First-principles data

We ran GLLB-SC on SrCaTe2 in R-3m and found that its calculated bandgap is 3.3 eV.

When Sr2Ag2PBi in P3m1 is calculated with PBEsol, the calculated bandgap is 0.0 eV.

We ran HSE06 on the (010) surface of Al3Ni7 in C2/m (3.6 Å film) and found that its calculated bandgap is 0.0 eV.

We ran HSE06 on AlN (aluminum nitride) in Fm-3m (+1.5% uniaxial strain along [001]) and found that its calculated bandgap is 5.9 eV. Measurements on unstrained AlN (hexagonal) find a band gap of 6.2 eV (300 K, direct).

When Ti2AuZn in Pmmm is calculated with r2SCAN, the calculated bandgap is 0.0 eV.

We ran PBEsol on AlInTaHf in P4mm and found that its calculated bandgap is 0.0 eV.

We ran r2SCAN on Al3CoPt2 in P4/mmm (+0.75% uniaxial strain along [110]) and found that its calculated bandgap is 0.0 eV.

We ran GW (G0W0@r²SCAN) on IrSbS in Pca2_1 and found that its calculated bandgap is 1.6 eV.

When SnGe2SiS8 in P-4 is calculated with LMBJ, the calculated bandgap is 3.2 eV.

When LiMn(HPO4)2 in P21212 is calculated with HSE06, the calculated bandgap is 2.9 eV.

When RuMoGe4 in Cm is calculated with HSE06, the calculated bandgap is 0.0 eV.

When Bi2CeRb3S6 in C2/m is calculated with HSE06, the calculated bandgap is 2.9 eV.

When Sr3V2O8 in R-3m (-2.4% biaxial strain in the (0001) plane) is calculated with DD-RSH-CAM, the calculated bandgap is 7.2 eV. Measurements on unstrained Sr3V2O8 (R-3m) find an optical gap of 3.75 eV (powder, diffuse reflectance edge).

We ran r2SCAN on Ir3MoTi4 in I4/mmm and found that its calculated bandgap is 0.0 eV.

We ran HSEsol on IrRuLa4 in Cmmm and found that its calculated bandgap is 0.0 eV.

We ran HSE06 on MoAgNaBr6 in P-31c and found that its calculated bandgap is 0.9 eV.

We ran HSE06 on clinoenstatite-type magnesium metagermanate and found that its calculated bandgap is 4.6 eV. As measured, MgGeO3 (Pbca) has an optical gap of 5.68 eV (polycrystal, 295 K, diffuse reflectance).

When LuFrO2 in P6_3/mmc is calculated with HSE06, the calculated bandgap is 3.8 eV.

When Mo2WTaN4 in P-3m1 (at 3 GPa) is calculated with HSE06, the calculated bandgap is 0.0 eV.

We ran r²SCANh on Sn2Be2As3P in C2 and found that its calculated bandgap is 1.5 eV.

We ran r²SCAN+rVV10 on EuCs4Cl6 in R-3c and found that its calculated bandgap is 1.1 eV.

We ran r²SCAN+rVV10 on SnBrCl in Pnma and found that its calculated bandgap is 2.9 eV.

We ran HSE06 on Mg2RaS3 in Immm and found that its calculated bandgap is 3.2 eV.

We ran HSE06 on VNbTa4N6 in P-6 and found that its calculated bandgap is 0.0 eV.

When Au3GdO6 in I4_1/a is calculated with HSE06, the calculated bandgap is 3.0 eV.

We ran GW (G0W0@r²SCAN) on BaTi2O5 (barium dititanate) in C2 and found that its calculated bandgap is 4.1 eV. When it is measured, the band gap is 3.4 eV (single crystal, optical absorption edge).

We ran HSE06 on AgInS2 in R-3m and found that its calculated bandgap is 0.9 eV. Experiment gives AgInS2 (chalcopyrite, I-42d) a band gap of 1.9 eV (298 K, low-temperature form).

We ran PBEsol on Ga2TeSe in Ima2 (-1.5% biaxial strain in the (001) plane) and found that its calculated bandgap is 0.0 eV. Measurements on GaTe0.5Se0.5 (alloy, monoclinic, C2/m) find a band gap of 1.8 eV (nanostructure, photoluminescence).

We ran revTPSS on PbNiH6 in R-3m (-1.2% biaxial strain in the (10-10) plane) and found that its calculated bandgap is 2.6 eV.

We ran HSE06 on P4O7Se in P-1 and found that its calculated bandgap is 4.6 eV.

We ran r2SCAN on ZnAuTi4 in P4/mmm and found that its calculated bandgap is 0.0 eV.

When ZrBaN2 in P4/nmm is calculated with PBEsol, the calculated bandgap is 0.9 eV. In the lab, ZrBaN2 (P4/nmm) shows a band gap of 1.97 eV (polycrystal, optical absorption edge).